r2SCAN gives PtRhW in Imm2, No. 44 a D<sub>calc</sub> of 18.10 g cm⁻³, an energy above the lowest-energy combination of other phases of -4 meV/atom, a cohesive energy of the solid of 6.67 eV/atom and a density of states at the Fermi level of 0.53 per eV per atom. N12 gives Cs<sub>6</sub>OTe<sub>2</sub> in Fm-3m, No. 225 a formation enthalpy of -0.9 eV/atom. r²SCAN+rVV10 predicts that ClO<sub>3</sub>TlU in P2<sub>1</sub>/m, No. 11 has a ⟨V<sub>Bader</sub>⟩(Tl) of 29.5 Å^3, a ⟨V<sub>Bader</sub>⟩(U) of 15.1 Å^3, a ⟨V<sub>Bader</sub>⟩(O) of 15.4 Å^3 and a ⟨V<sub>Bader</sub>⟩(Cl) of 29.4 Å^3. r2SCAN predicts that Fe2Pd2Pt in Immm has a magnetisation μ<sub>0M</sub> of 1.25 T and a spin polarization of the density of states at the Fermi level of -57 %. MACE-MPA-0 (machine-learned potential) gives Pb<sub>Cu</sub> in CuSe<sub>3</sub>SrY in Cmcm, No. 63 (1-in-6 replacement) a substitution energy of 2.3 eV. B3PW91 gives BaO<sub>5</sub>Ti<sub>2</sub> in Pnma, No. 62 (-0.75% (100) biaxial strain) a calculated band gap of 4.8 eV. Experimentally, BaO5Ti2 (C2) has an optical gap of 3.4 eV (roughly, at an unstated temperature, from the optical absorption edge, on a single crystal). r2SCAN predicts that Ca<sub>3</sub>Ni<sub>2</sub>Zn<sub>4</sub> in C2/m, No. 12 has a shear modulus of 18.3 GPa, a modulus of elasticity of 49.1 GPa, a lateral contraction ratio ν of 0.34, a D<sub>calc</sub> of 4.66 g cm⁻³, a bulk modulus under hydrostatic loading of 50.9 GPa and a universal anisotropy factor A<sub>U</sub> of 1.3. r²SCAN with spin–orbit coupling predicts that holes in FSbSe<sub>2</sub>Sr in P4/nmm, No. 129 (remark: The undoped crystal's own electrons and holes change the coefficient by 10 μV/K or more up to 10¹⁹ per cm³ at 300 K, up to 10¹⁹ at 600 K and up to 10²⁰ at 900 K, and the second set's often at heavier doping and lower temperature too. Those values, of which some even have their sign reversed, hang on the gap, and on giving electrons and holes the same relaxation time. r2SCAN usually makes a gap too narrow. HSE06 gives these bands a gap of 0.06 eV) has a Seebeck coefficient at room temperature and a carrier concentration of 1e+18 cm⁻³ of 37 μV K⁻¹, a Seebeck coefficient at room temperature and a carrier concentration of 1e+19 cm⁻³ of 96 μV K⁻¹ and a Seebeck coefficient at room temperature and a carrier concentration of 1e+20 cm⁻³ of 39 μV K⁻¹. r²SCAN with spin–orbit coupling gives BiLiYb in Pnma, No. 62 (remark: The undoped crystal's own electrons and holes change the coefficient by 10 μV/K or more up to 10²¹ per cm³ at 300 K, up to 10²¹ at 600 K and up to 10²¹ at 900 K, and the second set's often at heavier doping and lower temperature too. Those values, of which some even have their sign reversed, hang on the overlap, and on giving electrons and holes the same relaxation time. r2SCAN can close a real gap; The holes are so heavy that they may hop rather than move in bands, which the calculation assumes) an intrinsic Seebeck coefficient along the a axis at room temperature of -60 μV K⁻¹, an intrinsic Seebeck coefficient along the a axis at 600 K of -71 μV K⁻¹, an intrinsic Seebeck coefficient along the a axis at 900 K of -75 μV K⁻¹, a Seebeck tensor component S<sub>bb</sub> at room temperature without doping of -83 μV K⁻¹, a Seebeck tensor component S<sub>bb</sub> at 600 K without doping of -80 μV K⁻¹ and a Seebeck tensor component S<sub>bb</sub> at 900 K without doping of -73 μV K⁻¹. r²SCAN with spin–orbit coupling predicts that AtBiRaSr in R3m, No. 160 has a valence-band spin splitting of 0.00 meV, a spin splitting of the conduction band of 2 meV and a conduction-band spin-splitting constant α of 0.32 eV Å. HSE06 predicts that Sr3Te2Se in Immm has a calculated band gap of 2.5 eV. PET-OMAD-S (machine-learned potential) gives SnGeSi6 in Pmm2 a lowest optical phonon frequency at Γ (imaginary shown as negative) of 63.54 1/cm. r²SCAN+U predicts that Ba<sub>2</sub>MnO<sub>7</sub>Si<sub>2</sub> in P4<sub>2</sub>/mnm, No. 136 has an energy above the ground-state hull of 7 meV/atom and a D<sub>calc</sub> of 4.40 g cm⁻³. r2SCAN predicts that MnSi in Pm-3m has a formation enthalpy of -0.1 eV/atom. Experiment gives MnSi (P213) a formation enthalpy of -0.314 eV/atom (298 K). r2SCAN gives Ge<sub>4</sub>TiV in C2/m, No. 12 (remark: without LO-TO splitting) a highest phonon wavenumber at q = 0 (without LO–TO splitting) of 260 1/cm. HSE06 predicts that the (10-10) facet of Ge<sub>2</sub>Si in P-3m1, No. 164 (13.7 Å layer with hydrogen surface passivation) has a calculated band gap of 1.4 eV. RPA@r²SCAN predicts that Si<sub>2</sub>Y in Fm-3m, No. 225 has a structural energy difference relative to the I41/amd form of 795.4 meV/atom. HSE06+D3(BJ) predicts that I<sub>Cl</sub> (site 2 of 2) in Br<sub>2</sub>ClIn in P1, No. 1 (1-in-8 replacement) has a calculated largest energy gap near the Fermi level of 3.496 eV and a calculated electronic gap between occupied and empty levels of 3.496 eV. LAK gives Au<sub>2</sub>Ho in I4/mmm, No. 139 a lattice parameter a of 3.777 Å and a cell parameter along the c axis of 9.188 Å. When Au2Ho (I4/mmm) is measured, a = 3.675 Å (C11 type). HSE06 predicts that the (10-10) facet of Mg<sub>2</sub>Si in P-62m, No. 189 (film thickness 18.2 Å) has an electronic density of states near the Fermi level (within about 0.2 eV) of 0.146 states/eV per atom. r²SCAN+rVV10 gives Bi<sub>2</sub>Ga<sub>2</sub>In<sub>3</sub> in C2/m, No. 12 an electronic DOS at the Fermi energy of 0.41 per eV per atom. r2SCAN gives CoGe<sub>2</sub>IrNb<sub>2</sub> in Pm, No. 6 an electron occupation of the 4s subshell per germanium atom of 1.3, a germanium 4s band centre (filled states only, valence band top at zero) of -8.95 eV, an electron occupation of the 4p subshell per germanium atom of 3.0 and a germanium 4p band centre (filled states only, valence band top at zero) of -3.01 eV. rev-vdW-DF2 predicts that a 2D sheet of ReMo$_3$WS$_{10}$ in Cm (1L) (remark: doubtful: it includes the strain energy of another functional's geometry) has a formation enthalpy of -0.9 eV/atom. r²SCAN+rVV10 gives C<sub>18</sub>H<sub>19</sub>NO<sub>2</sub> in P-1, No. 2 an electric field gradient V<sub>zz</sub> at N of -7.61 ×10²¹ V/m², an EFG asymmetry (N) of 0.02, a magnitude of C<sub>Q</sub>(N) of 3.76 MHz and a maximum nitrogen nuclear quadrupole resonance (NQR) frequency of 2.84 MHz. revPBE+D3 gives cubic Co<sub>3</sub>O<sub>4</sub> (remark: D3 may have made this false) a C<sub>33</sub> of 299 GPa, a C<sub>44</sub> of 90.9 GPa and a C<sub>66</sub> of 90.9 GPa. r2SCAN gives N<sub>2</sub>W in P6<sub>4</sub>22, No. 181 a highest e<sub>31</sub>,f under substrate clamping of 0.17 C/m² and a largest piezoelectric energy harvesting (PEH) figure of merit of 0.17 GPa. HSE06 predicts that GaLiNiPt in F-43m, No. 216 has a calculated band gap of 0.0 eV. r2SCAN gives GaAl3P2Bi2 in R3m a D<sub>calc</sub> of 5.050 g cm⁻³, a mean nearest-neighbour distance of 2.491 Å, a lattice parameter a of 4.176 Å, a cell parameter along the c axis of 41.19 Å and an average nearest-neighbor distance at the 4-coordinate Bi site of 2.669 Å. r²SCAN+U gives LuMn<sub>3</sub>O<sub>12</sub>Ra<sub>4</sub> in R-3m, No. 166 a magnetic moment at the Lu site of -0.03 μB. LDA gives the (100) facet of Co<sub>2</sub>Cu<sub>5</sub> in Immm, No. 71 (film thickness 6.1 Å) a calculated band gap of 0.0 eV. r2SCAN gives the (10-1) facet of C<sub>2</sub>MnMo<sub>3</sub> in Pc, No. 7 a specific surface energy of 2.6 J m⁻². r2SCAN gives Al<sub>2</sub>Pd in Fm-3m, No. 225 (remark: without LO-TO splitting) a highest phonon wavenumber at q = 0 (without LO–TO splitting) of 279 1/cm.